Calculated properties

When bulk SiO2 (P42/mnm) is measured, the optical gap is 8.75 eV (single crystal, 290 K, optical absorption threshold). PBE0@PBE predicts that a (0001)-oriented surface of alpha-quartz silica (P3₁21) (film thickness 9.1 Å) has a calculated smallest direct gap of 6.453 eV. r2SCAN meta-GGA predicts that hexagonal YbCuBi (P6₃mc) has a V/N of 23.1 Å^3/atom. HSE06 hybrid DFT gives orthorhombic Si₂As₂Te (Imm2) a V/N of 25.1 Å^3/atom. r2SCAN+rVV10 predicts that orthorhombic CsNaO (Pnma) has a mass per unit volume of 4.43 g/cc and a cohesive energy per atom of 2.81 eV atom⁻¹. In experiments on unstrained GaP (cubic, F-43m), the hole mass is 0.6 m_e. DFT-LDA gives cubic gallium phosphide ([110], [001] shear strain component = +4.5%) a directionally averaged hole effective mass (harmonic mean) of 0.209 m_0. PET-OMat-S (machine-learned potential) gives trigonal HfTa₃Al₂C₂ (P3m1) a C44 of 123.8 GPa, a νH of 0.239, a polycrystalline longitudinal elastic wave velocity vl of 5.369 km/s, a shear sound speed (polycrystalline) of 3.145 km/s and a Debye temperature from elastic constants of 420.7 K. r2SCAN meta-GGA predicts that tetragonal Ni₆SnTeSe (I4mm) has a mass per unit volume of 8.69 g/cc, an energy above the lowest-energy combination of other phases of 28 meV per atom, a cohesive energy per atom of 4.18 eV atom⁻¹ and a density of states at the Fermi level of 0.55 per eV per atom. r2SCAN+rVV10 predicts that a (001)-oriented surface of matlockite-type strontium fluorochloride (P4/nmm) has a VBM depth below vacuum of 8.07 eV. As measured, SnBr2 (Pnma) has a density of 4.92 g/cm³. optB86b-vdW gives orthorhombic tin(II) bromide (Pnma) a mass per unit volume of 5.09 g/cc and an energy above the lowest-energy combination of other phases of 5 meV per atom. In the lab, Li2O (Fm-3m) shows a volume of 8.18 Å³/atom (diffraction). DFT-LDA predicts that α-lithium oxide has a V/N of 7.6 Å^3/atom. r2SCANh predicts that orthorhombic aluminum oxyfluoride (Pmn2₁) has a calculated direct band gap of 6.42 eV, a mass per unit volume of 3.70 g/cc and an energy above the lowest-energy combination of other phases of 93 meV per atom. r2SCAN+D4 predicts that orthorhombic Hf₂GeN₂I₄ (Amm2) has a net magnetization of 0.00 μB per atom. r2SCAN meta-GGA gives tetragonal SrRu₂P₂ (I4/mmm) a compression modulus of 97 GPa. In the lab, unstrained Mg2Si (Fm-3m) shows a volume of 21.34 Å³/atom (diffraction). DFT (PBEsol) gives cubic magnesium silicide (Fm3̄m) (biaxial ε∥ = -2.25%, (001) plane) a V/N of 20.3 Å^3/atom. r2SCAN+U gives trigonal Ni₄Mn₅F₁₈ (P321) a calculated direct band gap of 3.45 eV. r2SCAN meta-GGA gives orthorhombic TiVMn (Cmcm) a mass per unit volume of 5.91 g/cc, an energy above the lowest-energy combination of other phases of 30 meV per atom, a cohesive energy per atom of 4.31 eV atom⁻¹ and a density of states at the Fermi level of 0.59 per eV per atom. DFT (PBEsol) predicts that hexagonal Ti₂B₂O (P6̄m2) (compare: mixture) has a PBEsol equilibrium volume of 8.91 Å^3/atom and an E_form at the PBEsol level of -1.690 eV atom⁻¹. rev-vdW-DF2 predicts that tetragonal magnesium imide (P4/nmm) has an E_exfol of 13.4 meV/Å^2. DFT (PBE) gives tetragonal FeNi₂Pt (I4̄m2) a net magnetization of 1.14 μB per atom. r2SCAN+rVV10 gives chalcopyrite CaGeN₂ (remark: without LO-TO splitting) a highest-frequency Γ mode without LO–TO splitting of 789 cm⁻¹. HSE06 hybrid DFT gives ScBiPo3 (C2/m) a calculated band gap of 0.67 eV. drift-diffusion with HSE06 capture coefficients and PBE+U band edges corrected to HSE06 predicts that the Hg impurity in 700-nm-thick Ga₂₁In₁₅N₃₆ with a doping concentration of 1 × 10¹⁷ cm⁻³ has a VOC of 1.49 V. LDA (VWN) predicts that wurtzite aluminum nitride (biaxial ε∥ = +3%, (0001) plane) has an electron effective mass m* of 0.29 m_0. r2SCAN+rVV10 predicts that hexagonal EuPb₂P₂ (P6₃/mmc) has a calculated band gap of 0.00 eV. r2SCAN meta-GGA predicts that tetragonal beryllium imide (P4/nmm) has an E_form of -0.88 eV atom⁻¹. r2SCAN+rVV10 gives orthorhombic LuAP (Pnma) an E_form of -3.68 eV atom⁻¹. r2SCAN+rVV10 predicts that rhombohedral tin(IV) pyrophosphate (R3̄) has an E_form of -2.27 eV atom⁻¹. r2SCAN+U gives triclinic Na₃Fe₂O₅ (P1̄) a mass per unit volume of 4.04 g/cc. As measured, HBO2 (P21/c) has a volume of 8.87 Å³/atom (diffraction). r2SCAN+D4 gives HBO2 (C2) a V/N of 6.8 Å^3/atom. r2SCAN meta-GGA predicts that monoclinic ordered AgTe₀.₂₅Se₀.₂₅S₁.₅ (Cm) has a mass per unit volume of 4.96 g/cc and a cohesive energy per atom of 2.87 eV atom⁻¹. r2SCAN+rVV10 predicts that orthorhombic LiSrPo₃ (Cmcm) has a smallest unscreened plasma frequency for any polarisation direction of 0.09 eV, a maximum plasma frequency over all directions of 7.18 eV, an RMS Fermi velocity vF,rms of 17.38 10⁵ m/s, a ρλ product of 24.9 10⁻¹⁶ Ω m², a ρλ along the best axis of 16.6 10⁻¹⁶ Ω m² and a current spin polarisation (positive for majority spin) of 0.0 %. DFT (PBE) gives hexagonal MgMoN₂ (P6₃/mmc) (biaxial ε∥ = +2%, (0001) plane) a calculated smallest direct gap of 1.555 eV.